Calculated properties

DFT-PBEsol predicts that CoCuAl<sub>2</sub> (space group #225) has an elastic constant C<sub>44</sub> of 120.4 GPa, a direction-averaged Drude plasma frequency of 6.208 eV, a direction-averaged resistivity scaling figure of merit (ρ<sub>0λ</sub>) of 7.896 10⁻¹⁶ Ω m², a ν (Hill average) of 0.310, a polycrystalline longitudinal elastic wave velocity v<sub>l</sub> of 6.473 km/s and a S-wave velocity of the polycrystalline material of 3.394 km/s.
DFT-PBEsol gives B2 MgAu (space group #221) an elastic constant C<sub>44</sub> of 58.60 GPa, a ν (Hill average) of 0.341, a polycrystalline longitudinal elastic wave velocity v<sub>l</sub> of 3.595 km/s, a S-wave velocity of the polycrystalline material of 1.765 km/s and a Debye temperature from elastic constants of 228.2 K.
PET-OMAD-S (machine-learned potential) gives wurtzite GaN (space group P63mc) an elastic constant C<sub>44</sub> of 87.39 GPa, a ν (Hill average) of 0.263, an empirically estimated Vickers hardness of 15.47 GPa, a polycrystalline longitudinal elastic wave velocity v<sub>l</sub> of 7.223 km/s, a S-wave velocity of the polycrystalline material of 4.095 km/s and a Debye temperature from elastic constants of 602.6 K. Measurements on it find a C44 of 105 GPa (wurtzite), a Poisson's ratio of 0.183 (298 K), a microindentation hardness of 10.2 GPa (wurtzite), a longitudinal speed of sound of 8 km/s (wurtzite), a transverse speed of sound of 4.444 km/s (single crystal, average of measured single-crystal elastic constants) and a Debye temperature of 600 K (298 K).
PET-OMAD-S (machine-learned potential) gives RhTe (space group P63/mmc) an elastic constant C<sub>44</sub> of 35.71 GPa, a ν (Hill average) of 0.375, a polycrystalline longitudinal elastic wave velocity v<sub>l</sub> of 4.345 km/s, a S-wave velocity of the polycrystalline material of 1.944 km/s and a Debye temperature from elastic constants of 241.8 K.